First-principles data

r2SCAN meta-GGA run on Er (P63/mmc) finished: bulk modulus B0 = 45 GPa [measured: bulk modulus = 41.1 GPa (298 K, isothermal)]
r²SCAN+rVV10 run on orthorhombic Ga2Ag4Sr (Cmmm) finished: bulk modulus B0 = 74 GPa
r²SCAN+rVV10 run on trigonal In3BiTe2 (P-3m1) finished: bulk modulus B0 = 50 GPa
r2SCAN meta-GGA run on orthorhombic InAlB4 (Pmma), 2 + 2 superlattice finished: bulk modulus B0 = 162 GPa
r2SCAN meta-GGA run on Pd3S2 (R32) finished: bulk modulus B0 = 113 GPa
r2SCAN meta-GGA run on tetragonal OsB (I41md) finished: bulk modulus B0 = 368 GPa [measured: OsB (P-6m2): bulk modulus = 431 GPa (powder)]
r²SCAN+rVV10 run on hexagonal Hg3AsSe4I (P63mc) finished: bulk modulus B0 = 28 GPa
DFT (PBEsol) run on Bi4As3Se (Pm) finished: bulk modulus B0 = 51 GPa